First-principles data

hexagonal V₅Si₃B [P6₃/mcm] by r²SCAN => distance between the nearest vanadium and boron atoms 2.14 angstrom, minimum V–V interatomic distance 2.40 angstrom, distance between the nearest vanadium and silicon atoms 2.49 angstrom
I4/mmm WSi2(001) on P213 OsSi(100) by r²SCAN+rVV10 => shortest distance across the interface 2.28 angstrom, dipole-induced potential shift at the interface -0.29 eV
orthorhombic MnVF₅ [Immm] by r²SCAN+U => E_hull 38 meV per atom, calculated density 3.48 g/cm^3
tetragonal SrEuCl₂F₂ [P4mm] by r²SCAN => electric field gradient (EFG) Vzz at strontium nuclei 0.71 ×10²¹ V/m², ηQ(Sr) 0.00, absolute value of the nuclear quadrupole coupling constant of strontium 5.26 MHz, highest pure quadrupole resonance frequency of strontium 0.877 MHz, electric field gradient (EFG) Vzz at europium nuclei 1.03 ×10²¹ V/m², ηQ(Eu) 0.00
monoclinic Cu₂CdSiSe₂S₂ [C2], P(Si) by r²SCAN with HSE06 band edges => number of unpaired electrons (q = +1) 0.00, number of unpaired electrons (q = 0) 1, number of unpaired electrons (q = -1) 0.00
2H-tantalum diselenide by r²SCAN => cell volume per atom 23.4 Å³ per atom; vs measured: volume = 21.58 Å³/atom (diffraction)
rhombohedral Li₂CaHgCl₆ [R3] by r²SCAN shifted to the HSE06 gap => static refractive index n(0) 1.81, optical permittivity ε_opt 3.26, refractive index n (λ = 589 nm) 1.84, long-wavelength birefringence 0.025, double refraction for 589 nm light 0.028, Abbe's number 28
cubic Na₃Li₃Al₂H₁₂ [Ia-3d], temperature: 300 by Boltzmann equation in PET-MAD, on a structure that the potential relaxed and DFT didn't => directionally averaged lattice contribution to the thermal conductivity at room temperature (MLFF + BTE) 3.17 W m-1 K-1, maximum directional lattice thermal conductivity κ_lat at room temperature (BTE with MLIP force constants) 3.17 W m-1 K-1, lattice contribution to the thermal conductivity at room temperature, minimized over direction (Boltzmann equation, ML interatomic potential) 3.17 W m-1 K-1, anisotropy factor κ_lat(max)/κ_lat(min) at room temperature from the BTE with MLIP force constants 1.00, orientation-averaged phonon thermal conductivity at room temperature excluding phonon-isotope scattering (BTE with MLIP force constants) 3.17 W m-1 K-1, mean frequency-normalised phonon linewidth at room temperature from MLIP-based Boltzmann transport 4.34 %
tetragonal TiGeO₄ [I4₁md], temperature: 300, carriers: electrons, doping: 19 by r²SCAN => n-type power factor anisotropy at room temperature (AMSET, best-axis peak over worst-axis value at the same doping) 3.0, maximum figure of merit zT under electron doping at room temperature using an assumed lattice thermal conductivity 0.19, conduction-band deformation potential 2.0 eV, high-frequency dielectric constant used as input to AMSET 5.6, zero-frequency dielectric constant ε(0) given to AMSET 156.7
orthorhombic EuBe₈As₂P₄(001) [Immm] by r²SCAN+rVV10 => surface energy γ 1.04 J/m^2
BaNi2Sn2O7 [I4/mmm] by GW (G₀W₀@r²SCAN) => calculated direct band gap 2.55 eV, calculated band gap including spin-orbit coupling 2.46 eV, quasiparticle residue at the top of the valence band 0.70, quasiparticle residue at the bottom of the conduction band 0.82
rhombohedral LaYSb₂ [R-3m] by r²SCAN+rVV10 => bulk modulus B0 61 GPa
tetragonal Zr₄Pt [I4/mmm] by r²SCAN => L* value 81, colour parameter a* 3, color parameter b* 2, chroma in the CIE L*a*b* colour space 4
tetragonal ThFeAsN [P4/nmm], T = 300 K by r²SCAN => median mean free path of heat carriers 50 nm, median vg of heat-carrying phonons 2.1 km/s, median phonon scattering time for heat-carrying modes 26 ps
monoclinic Pb₃SnS₂Te₂ [Cm] by TM => median ħω of optical transitions 2.432 eV
orthorhombic Sr₂Ir₂Cu [Immm] by r²SCAN => ε1 at 633 nm 0.65, imaginary permittivity ε″ at 633 nm 11
Bi3InMo2O12 [C2/c], Bi vacancy, site 4e at 0 0.16 0.25, in the growth that favours it most by r²SCAN with HSE06 band edges => E_form at the VBM (q = +3) 3.42 eV, E_form at the VBM (q = +2) 3.04 eV, E_form at the VBM (q = +1) 3.18 eV, E_form at the VBM (q = 0) 4.33 eV, E_form at the VBM (q = -3) 8.63 eV
orthorhombic MgY₃O [Pmmm] by SevenNet-l3i5 (machine-learned potential) (remark: without LO-TO splitting) => highest optical phonon frequency at Γ 345 cm-1
orthorhombic ordered Hg₀.₂₅Zn₀.₇₅Se [Pmn2₁] by r²SCAN + spin-orbit coupling => a-axis electrical conductivity per relaxation time σ/τ of the undoped material at 600 K 0.00011 ×10¹⁸ per Ω m s, a-axis electrical conductivity per relaxation time σ/τ of the undoped material at 900 K 0.0064 ×10¹⁸ per Ω m s, ratio of b-axis electrical conductivity to relaxation time at 600 K without doping 9.7e-05 ×10¹⁸ per Ω m s, ratio of b-axis electrical conductivity to relaxation time at 900 K without doping 0.0058 ×10¹⁸ per Ω m s, c-axis electrical conductivity per relaxation time σ/τ of the undoped material at 600 K 0.00011 ×10¹⁸ per Ω m s, c-axis electrical conductivity per relaxation time σ/τ of the undoped material at 900 K 0.0067 ×10¹⁸ per Ω m s
RbInBr6 [P1] by r²SCAN+rVV10 => mean Bader effective charge QB of Rb 0.87 e, mean Bader effective charge QB of In 1.45 e, mean Bader effective charge QB of Br -0.39 e
orthorhombic RuIr [Pmma] by r²SCAN => cell volume per atom 13.8 Å³ per atom
trigonal Ba₃SnNb₂O₉ [P-3m1] by r²SCAN => calculated energy band gap 1.36 eV
monoclinic Ba₂SiSe₄ [P2₁/m], Siᵢ, in the growth regime where the defect forms most readily by r²SCAN+rVV10 with HSE06 band edges => E_form at the VBM (q = -2) 7.38 eV
YPd2Ga3 [P6/mmm] by r²SCAN => g(EF) 0.32 per eV per atom
monoclinic KCu₃Se₂ [C2/m] by r²SCAN => ratio of bulk modulus to shear modulus 2.67, longitudinal wave velocity 3.45 km/s, shear-wave speed cs 1.72 km/s, Debye-averaged speed of sound 1.94 km/s, Debye characteristic temperature 214 K, minimum lattice thermal conductivity κ_min 0.53 W m-1 K-1
orthorhombic ordered Ba₀.₅Sr₀.₅Pt₅ [Pmmm] by r²SCAN => imaginary part of the interband dielectric function at 3 eV 11, imaginary part of the interband dielectric function at 5 eV 5.6
orthorhombic ScAlB₄ [Pmmm] by OFR2 => calculated energy band gap 0.00 eV
TlBa2YF8 [I-4m2] by r²SCAN => energy spacing of the two uppermost valence bands 1.80 eV
monoclinic Li₆Fe₅O₁₂ [C2] by r²SCAN+U => DOS effective mass md* of the conduction band 2.7 mₑ, effective conduction band density of states (300 K) 1.1e+20 per cm³, energy separation to the next conduction band of the same spin 0.18 eV, ΔE from CBM to opposite-spin CBM 1.06 eV, mh* 2.6 mₑ, hole DOS effective mass 4.8 mₑ
CoSbS [Pca21] by HSE06 => calculated direct band gap 1.52 eV, calculated band gap including spin-orbit coupling 1.27 eV, calculated minimum direct band gap with spin-orbit coupling 1.43 eV; vs measured: CoSbS (Pbca): band gap = 0.69 eV (thermal gap from high-temperature resistivity, Arrhenius fit of resistivity); CoSbS (phase not stated): band gap = 0.69 eV (from high-temperature resistivity, resistivity Arrhenius fit)
tetragonal ordered SrIn₀.₅Ga₃.₅ [P-4m2] by r²SCAN => absorption cross section per particle volume (C_abs/V) for a small sphere immersed in water, 400 to 700 nm 10 μm²/μm³, absorption cross section per particle volume (C_abs/V) for a small sphere immersed in water, 700 to 1350 nm 4.6 μm²/μm³
rhombohedral Sc₃Fe₇Al₂ [R-3m] by r²SCAN => Sc 3d orbital occupancy per atom 1.9, scandium 3d band centre (filled states only, Fermi level at zero) -1.55 eV, Fe 3d orbital occupancy per atom 6.8, iron 3d band centre (filled states only, Fermi level at zero) -2.20 eV, Al 3p orbital occupancy per atom 2.6, aluminum 3p band centre (filled states only, Fermi level at zero) -3.20 eV